Computed values

Formula	Symmetry	System	Method	Remark	Result	experiment
Ir3Te2Se4	C2/m	-	r²SCAN	-	interband ε$_{2}$ at 3 eV 21; interband ε$_{2}$ at 5 eV 9.1	-
Al$_{3}$O$_{3}$N	R$\bar{3}$m, #166	N$_\text{i}$	r2SCAN with HSE06 band edges	further charges may be stable	transition level ε(0/-) measured from the VBM 3.34 eV; transition level ε(0/-) measured down from the CBM 2.52 eV; transition level ε(-/3-) measured from the VBM 3.51 eV; transition level ε(-/3-) measured down from the CBM 2.35 eV	-
SrAt2	P-3m1	-	r2SCAN+rVV10	-	energy above the convex hull 0.0 meV per atom; density ρ 5.85 g cm⁻³; E$_{form}$ (SOC) -1.521 eV/atom	-
C$_{4}$H$_{3}$KN$_{2}$O$_{4}$	C2/c, #15	-	r2SCAN+rVV10	-	E$_{form}$ -0.5 eV/atom	-
melt-quenched amorphous In$_{2}$O$_{3}$	-	vanadium substituting for In, site-averaged value, E$_{F}$ = E$_{v}$, elemental references A2-type (bcc) V and tetragonal-phase In	r²SCAN	the same calculation in HSE06 failed its lab check; a learned potential made the glass	formation energy in charge state +2 -5.32 eV; formation energy in charge state +1 -3.81 eV; formation energy in charge state 0 -1.55 eV	-
B$_{6}$O(01$\bar{1}$2) on MgSiN$_{2}$(010)	-	-	r2SCAN+rVV10	-	work per unit area to separate the interface into two free surfaces 4.14 J/m²; shortest film–substrate distance 1.53 Å; interface dipole potential 1.54 eV	-
Mg2EuAs2	P-3m1	-	HSE06	-	lowest Γ-point phonon frequency excluding acoustic modes (imaginary reported as negative) 94.60 cm⁻¹	-
SrCa$_{3}$Mg$_{4}$Si$_{8}$O$_{24}$	P2, #3	-	r²SCAN	-	electron band mass 0.46 mₑ	-
Fe$_{0.767}$Co$_{0.233}$Al	Pm$\bar{3}$m, #221	chemically disordered alloy	r²SCAN	-	alloy formation energy relative to the end members 15.8 meV per atom; alloy interaction parameter 0.177 eV per shared site; density ρ 5.73 g cm⁻³; relative volume of mixing ΔV$_{mix}$/V$_{Vegard}$ -1.7 %	-
TiTcO$_{4}$	I4$_{1}$md, #109	start: r²SCAN	G₀W₀@r2SCAN	-	CBM exchange splitting ΔE$_{ex}$ (G₀W₀/r²SCAN) 0.00 eV; VBM spin splitting from G0W0 with an r2SCAN starting point 0.00 eV	-
Ir$_{2}$CuZn	P4mm, #99	+1.5% strain along [100], no Poisson relaxation	PBEsol	-	lowest Γ-point phonon frequency excluding acoustic modes (imaginary reported as negative) 108.1 cm⁻¹	-
Ba3SrTa2O9	P63/m	at 6 GPa	MACE-MPA-0 (machine-learned potential)	-	V/N 16 Å³/atom	Ba3SrTa2O9 (P63/m) at ambient pressure: volume 16.35 Å³/atom (diffraction)
Y3Mg3Rh2Cu	P-62m	-	r²SCAN	-	ρλ along the worst axis 28.6 ×10⁻¹⁶ Ω m²	-
NaTlIrF6	P-31c	-	r²SCAN	-	V/N 18 Å³/atom	-
CaNi2Sn	Pmma	-	r²SCAN	-	DOS(E$_{F}$) 0.78 per eV per atom	-
AlCrO2Cl2	Pmm2	-	r2SCAN+D3(BJ)	-	lowest Γ-point phonon frequency excluding acoustic modes (imaginary reported as negative) 107.8 cm⁻¹	-